First-principles data

Mg2Zn3S3O2 (space group P1, no. 1)
functional: DFT (PBEsol)
transverse acoustic velocity vT in polycrystalline form: 2.865 km s⁻¹
Debye temperature ΘD from the average sound velocity: 377.6 K

Y3LuSi4 (space group Cm, no. 8)
functional: DFT (r2SCAN)
transverse acoustic velocity vT in polycrystalline form: 3.622 km s⁻¹
Debye temperature ΘD from the average sound velocity: 429.8 K

Ti6AlGaC (space group F-43m)
functional: SevenNet-l3i5 (machine-learned potential)
transverse acoustic velocity vT in polycrystalline form: 2.511 km s⁻¹
Debye temperature ΘD from the average sound velocity: 338.2 K

Ni10SnSb (space group C2/m, no. 12)
functional: PET-OMat-S (machine-learned potential)
transverse acoustic velocity vT in polycrystalline form: 2.621 km s⁻¹
Debye temperature ΘD from the average sound velocity: 381.0 K

Ra4Sr2Se3S3 (space group C2, no. 5)
functional: PET-MAD-S 1.6+D3(BJ) (machine-learned potential)
transverse acoustic velocity vT in polycrystalline form: 1.996 km s⁻¹
Debye temperature ΘD from the average sound velocity: 203.9 K

Cd3In2GaP3Se3 (space group Cm)
functional: PET-OMAD-S (machine-learned potential)
transverse acoustic velocity vT in polycrystalline form: 2.176 km s⁻¹
Debye temperature ΘD from the average sound velocity: 246.0 K

Ba4Ca4ZnCd3 (space group Cm)
functional: PET-OMAD-S (machine-learned potential)
transverse acoustic velocity vT in polycrystalline form: 1.479 km s⁻¹
Debye temperature ΘD from the average sound velocity: 144.2 K

NaCaClBr2 (space group Cmcm, no. 63)
functional: hybrid DFT (HSE06)
transverse acoustic velocity vT in polycrystalline form: 1.425 km s⁻¹
Debye temperature ΘD from the average sound velocity: 156.3 K

Zn5SSe3Te (space group Imm2)
functional: DFT (PBEsol)
transverse acoustic velocity vT in polycrystalline form: 2.320 km s⁻¹
Debye temperature ΘD from the average sound velocity: 272.5 K

Rb3AgI2 (space group Immm, no. 71)
functional: DFT-LDA
transverse acoustic velocity vT in polycrystalline form: 1.188 km s⁻¹
Debye temperature ΘD from the average sound velocity: 112.1 K

Zn3HgSe4 (space group Fmm2, no. 42), Amm2 order
functional: Stillinger-Weber (force field)
transverse acoustic velocity vT in polycrystalline form: 2.042 km s⁻¹
Debye temperature ΘD from the average sound velocity: 236.1 K

Ti2Fe2Rh2SiAl (space group P-4m2, no. 115)
functional: DFT (PBEsol)
transverse acoustic velocity vT in polycrystalline form: 3.108 km s⁻¹
Debye temperature ΘD from the average sound velocity: 446.9 K

Cu2CdHfSe4 (space group Ama2, no. 40)
functional: SevenNet-0 (machine-learned potential)
transverse acoustic velocity vT in polycrystalline form: 1.375 km s⁻¹
Debye temperature ΘD from the average sound velocity: 157.8 K

Na2Li3InO4 (space group C2, no. 5)
functional: hybrid DFT (HSE06)
transverse acoustic velocity vT in polycrystalline form: 2.977 km s⁻¹
Debye temperature ΘD from the average sound velocity: 429.0 K

Sb4In2SeS7Cl2 (space group P1, no. 1)
functional: PET-OMAD-S (machine-learned potential)
transverse acoustic velocity vT in polycrystalline form: 2.340 km s⁻¹
Debye temperature ΘD from the average sound velocity: 275.6 K

Cd4HgSSeTe3 (space group Cm)
functional: SevenNet-0 (machine-learned potential)
transverse acoustic velocity vT in polycrystalline form: 1.297 km s⁻¹
Debye temperature ΘD from the average sound velocity: 135.9 K

CdSn3Te4 (space group Pm-3m)
functional: MACE-MPA-0 (machine-learned potential)
transverse acoustic velocity vT in polycrystalline form: 1.746 km s⁻¹
Debye temperature ΘD from the average sound velocity: 182.7 K

Ca4MgTeS4 (space group Immm, no. 71)
functional: DFT (PBEsol)
transverse acoustic velocity vT in polycrystalline form: 3.397 km s⁻¹
Debye temperature ΘD from the average sound velocity: 393.8 K

Zr2Ag2In3Sn (space group Fmmm)
functional: hybrid DFT (HSE06)
transverse acoustic velocity vT in polycrystalline form: 2.386 km s⁻¹
Debye temperature ΘD from the average sound velocity: 287.7 K

L10 FeNi (space group P4/mmm, no. 123)
functional: DFT (PBEsol)
transverse acoustic velocity vT in polycrystalline form: 3.432 km s⁻¹
Debye temperature ΘD from the average sound velocity: 516.1 K
experiment: FeNi (alloy, Fm-3m): Debye temperature 419 K (from elastic constants, from low-temperature single-crystal elastic constants)